- PdPS (space group Pbcn): r2SCAN+rVV10 theoretical minimum direct energy gap 1.21 eV [measured: band gap = 1.45 eV]
- YCu3Te3 (space group R-3): a learned potential, quasi-harmonic to first order, on a structure that the potential relaxed and DFT didn't orientationally averaged coefficient of linear thermal expansion α at 300 K from a machine-learned interatomic potential 17.8 ×10⁻⁶ K⁻¹, thermodynamic Grüneisen parameter at 300 K computed with a machine-learned interatomic potential 1.65, α_V K_T (300 K, ML potential) 2.83 MPa/K, a-axis CTE at 300 K (MLIP) 18.7 ×10⁻⁶ K⁻¹, linear thermal expansivity parallel to b at T = 300 K (machine-learned force field) 18.7 ×10⁻⁶ K⁻¹, α_c (300 K, MLIP) 16.0 ×10⁻⁶ K⁻¹
- BaSrNH (space group R3m): r2SCAN+rVV10 net spin moment 0.0 μB/atom
- Ga2AlPAs2 (space group I-4m2): WC CBM effective mass 0.08 m0
- K2NiH7 (space group R-3m): DFT (PBE) theoretical electronic band gap 3.4 eV
- KCaCoH6 (space group F-43m): r2SCAN meta-GGA atomic volume 11 Å^3/atom
- Ca2Zr5O12 (space group P1): DFT (PBE) crystal density 4.93 g/cm³, E_coh 7.15 eV per atom
- RbNiPO4 (space group Pna21): r2SCAN+U largest site-resolved magnetic moment 1.66 μB, magnetization 0.00 T, ferromagnetic stabilization energy relative to the lowest competing magnetic order -1 meV per magnetic atom